Conduction electrons in Ta2MgS4 in Imm2 was studied in r2SCAN + SOC (remark: The undoped crystal's own electrons and holes change the coefficient by 10 μV/K or more up to 10¹⁸ per cm³ at 300 K, up to 10¹⁹ at 600 K and up to 10²⁰ at 900 K, and the second set's often at heavier doping and lower temperature too. Those values hang on the gap, and on giving electrons and holes the same relaxation time. r2SCAN usually makes a gap too narrow. HSE06 gives these bands a gap of 0.48 eV), where its largest ratio of power factor to scattering time at room temperature equals 17 ×10¹⁰ W/(m K² s), its largest ratio of power factor to scattering time at 600 K equals 45 ×10¹⁰ W/(m K² s) and its largest ratio of power factor to scattering time at 900 K equals 68 ×10¹⁰ W/(m K² s).

Measurements on TaAs (I41md) find a field gradient asymmetry of 0.558 (for Ta, at the Ta site, at 4.2 K, by nuclear quadrupole resonance, on powdered single crystals). TaAs in I41md was studied in r²SCAN, where its principal component of the electric field gradient at the tantalum site equals 2.89 ×10²¹ V/m², its asymmetry parameter η of the Ta EFG tensor equals 0.82, its size of the Ta NMR quadrupolar coupling C_Q equals 222 MHz, its highest Ta NQR frequency equals 44.1 MHz, its principal component of the electric field gradient at the arsenic site equals 1.93 ×10²¹ V/m² and its asymmetry parameter η of the As EFG tensor equals 0.02.

An atomically thin sheet of TiHf4SSe9 in Cm (2 layers) was studied in LDA, where its surface ionization potential equals 5.66 eV.

PbCl2-type ThS2 in Pnma was studied in r2SCAN + SOC, where its intrinsic Seebeck coefficient along the a axis at 900 K equals -98 uV/K and its Seebeck coefficient S_b of the undoped material at 900 K equals 142 uV/K.